Crystal & Space group & Case & Method & Remark & Result & measured \\
\hline
marcasite FeS$_2$ & - & at a pressure of 15 GPa & GW (G0W0 from LDA) & doubtful: the step to a band edge, which was taken from another method's bands, may not hold here & calculated band gap 0.71 eV & - \\
Mn5F12 & R-3 & - & r2SCAN+U & the magnetic order is undecided & largest atomic moment 4.25 μB; magnetisation 0.16 T; lead of parallel spins over the best other order -6 meV per magnetic atom & - \\
fluorite-type In$_2$Au & - & +1.6% biaxial strain parallel to (001), zero out-of-plane strain & GGA-PBEsol & - & density of states within about 0.2 eV of the Fermi level 0.349 states/eV per atom; mean Fermi velocity 11.49 10⁵ m/s; Drude plasma energy (mean over directions) 7.217 eV; Drude plasma energy (in the basal plane) 7.250 eV; Drude plasma energy (along c) 7.151 eV; resistivity times mean free path, ρλ (mean over directions) 11.61 10⁻¹⁶ Ω m² & - \\
silicon doped with 10^19.15 boron atoms/cm³ and 10^19.1 arsenic atoms/cm³ at a growth temperature of 1200 °C & - & - & VASP (PBEsol with hybrid band edges) & in holes, at the solubility limit & log10 of the doping limit per cm³ 19.92 & - \\
MgTe$_2$ & Pnnm & - & GGA-PBE & - & calculated band gap 0.67 eV & - \\
Ni$_2$Fe$_2$SiP & P2$_1$/m & double counting: fixed, kelvin: 600 & PBEsol+DMFT at 600 K with a fixed double counting, paramagnetic & - & paramagnet's gap by DMFT 0.0 eV; mass enhancement by DMFT 2.5; electronic heat capacity coefficient γ by DMFT, per formula unit 51.3 mJ/(mol K²); paramagnet's largest lasting local moment along one axis by DMFT 1.0 μB; largest instantaneous local moment along one axis by DMFT 1.90 μB & - \\
tetragonal LaC2 & I4/mmm & -1% biaxial strain in the (001) plane & r²SCAN & - & resistivity times mean free path, ρλ (in the basal plane) 14.14 10⁻¹⁶ Ω m²; resistivity times mean free path, ρλ (along c) 9.645 10⁻¹⁶ Ω m² & - \\
MoW$_3$S$_8$ & Imm2 & -3% biaxial strain parallel to (010), zero out-of-plane strain & PBE+D3(BJ) & doubtful & mean electron effective mass 0.44 electron masses & - \\
cesium magnesium bromide (CsMgBr3) & Pm-3m & - & r2SCAN+rVV10 & - & net magnetic moment 0.00 μB per atom & - \\
AuCuTe & F-43m & - & r2SCAN+rVV10 & - & calculated band gap 0.00 eV & - \\
FeAs2 & Pnnm & at 5 GPa & GGA-PBEsol & - & lattice constant a 5.211 Å; lattice constant b 5.860 Å; lattice constant c 2.806 Å; density 7.974 g/cm³; mean distance to the nearest neighbour 2.305 Å; shortest distance from Fe to its first shell of neighbours 2.305 Å & FeAs2 (Pnnm): a = 5.268, b = 5.963, c = 2.901 Å (diffraction, on the paper's own axes); FeAs2 (Pnnm) at ambient pressure: density = 7.38 g/cm³ \\
PtAgCs$_2$Cl$_5$ & P4/mmm & - & HSE & - & calculated least direct gap 2.68 eV & - \\